calcium tin nitride CaSnN2 (R-3m, rhombohedral)
functional: r²SCAN
net magnetic moment μ: 0.0 Bohr magnetons per atom

manganese cobalt hydride MnCo3H4 (Pm-3m, cubic)
functional: r²SCAN
net magnetic moment μ: 0.9 Bohr magnetons per atom

intermetallic Ti5Mn4Cu (P4/mmm, tetragonal), (110) face, 6.3 Å film
functional: r²SCAN
remark: doubtful
net magnetic moment μ: 0.5 Bohr magnetons per atom

Ti3WMo2B4 (Pm)
functional: r²SCAN
net magnetic moment μ: 0.0 Bohr magnetons per atom

dicobalt boride (I4/mcm, tetragonal), +1% uniaxial strain along [110]
functional: r²SCAN
net magnetic moment μ: 0.9 Bohr magnetons per atom
lab value: Co2B (I4/mcm): net moment 0.54 μB/atom (at a low temperature, by magnetometry, on a single crystal)

bct Sn (I4/mmm)
functional: r2SCAN+rVV10
net magnetic moment μ: 0.0 Bohr magnetons per atom

niobium manganese arsenide NbMnAs (Pnma, orthorhombic)
functional: r²SCAN
net magnetic moment μ: 0.0 Bohr magnetons per atom

magnesium tin sulfide Mg2SnS4 (Cmmm, orthorhombic)
functional: r2SCAN+rVV10
net magnetic moment μ: 0.0 Bohr magnetons per atom

intermetallic ScZr2Nb (P4/mmm, tetragonal)
functional: r²SCAN
net magnetic moment μ: 0.0 Bohr magnetons per atom

gold copper oxide Au2Cu2O3 (I4_1/amd, tetragonal), on the lattice of Ag2Cu2O3
functional: PBEsol
remark: doubtful
net magnetic moment μ: 0.1 Bohr magnetons per atom

lanthanum bismuth telluride La3Bi2Te (Immm, orthorhombic)
functional: r2SCAN+rVV10
net magnetic moment μ: 0.0 Bohr magnetons per atom

tungsten rhenium carbide W4Re2C5 (R3m, rhombohedral)
functional: r²SCAN
net magnetic moment μ: 0.0 Bohr magnetons per atom

lithium cerium ruthenium oxide LiCe2RuO6 (C2/m, monoclinic)
functional: HSE06
net magnetic moment μ: 0.1 Bohr magnetons per atom

nickel palladium phosphide Ni3PdP2 (P-62m, hexagonal)
functional: r²SCAN
net magnetic moment μ: 0.0 Bohr magnetons per atom

intermetallic CoNi4Pd3 (Cmmm, orthorhombic)
functional: r2SCAN+rVV10
net magnetic moment μ: 0.8 Bohr magnetons per atom

YRuIr (Imma)
functional: r²SCAN
net magnetic moment μ: 0.1 Bohr magnetons per atom

intermetallic CoNiRu6 (Cmmm, orthorhombic)
functional: PBEsol
net magnetic moment μ: 0.6 Bohr magnetons per atom

BaSr7Ca5 (Imm2)
functional: r²SCAN
net magnetic moment μ: 0.1 Bohr magnetons per atom

intermetallic ZrIr (Cmcm, orthorhombic)
functional: r²SCAN
net magnetic moment μ: 0.0 Bohr magnetons per atom

potassium bismuth niobium oxide K2BiNbO6 (R3, rhombohedral)
functional: r²SCAN
net magnetic moment μ: 0.0 Bohr magnetons per atom

K2AgMnCl6 (C2/m)
functional: r2SCAN+U+rVV10
net magnetic moment μ: 0.4 Bohr magnetons per atom

lithium silver arsenide Li5Ag2As (P4/mmm, tetragonal)
functional: r²SCAN
net magnetic moment μ: 0.1 Bohr magnetons per atom

intermetallic UNi4In (F-43m, cubic)
functional: HSE06
net magnetic moment μ: 0.6 Bohr magnetons per atom

copper titanium oxide Cu3TiO4 (Pnnm, orthorhombic)
functional: r2SCAN+U
net magnetic moment μ: 0.0 Bohr magnetons per atom

NaAc3GeTe3 (Pm-3m)
functional: r2SCAN+rVV10
net magnetic moment μ: 0.0 Bohr magnetons per atom

intermetallic Sc6Ru4FeCo (P4/mmm, tetragonal), 1 + 1 superlattice
functional: HISS
net magnetic moment μ: 0.2 Bohr magnetons per atom

intermetallic MnTaMoIr (P-43m, cubic)
functional: r²SCAN
remark: doubtful
net magnetic moment μ: 0.8 Bohr magnetons per atom

intermetallic Mo3Pt3Co2 (Pmm2, orthorhombic), +1.5% shear strain between [001] and [100]
functional: BLYP
net magnetic moment μ: 0.4 Bohr magnetons per atom

barium lead chromium oxide BaPbCr2O5 (Pnma, orthorhombic)
functional: r2SCAN+U
net magnetic moment μ: 0.0 Bohr magnetons per atom

intermetallic Mn4FeIr3 (I4/mmm, tetragonal)
functional: r²SCAN
net magnetic moment μ: 1.9 Bohr magnetons per atom

orthorhombic M-type lanthanum hexaferrite
functional: r2SCAN+U
net magnetic moment μ: 0.7 Bohr magnetons per atom

calcium bismuth plutonium oxide CaBi2PuO8 (Cmmm, orthorhombic)
functional: r²SCAN
net magnetic moment μ: 0.0 Bohr magnetons per atom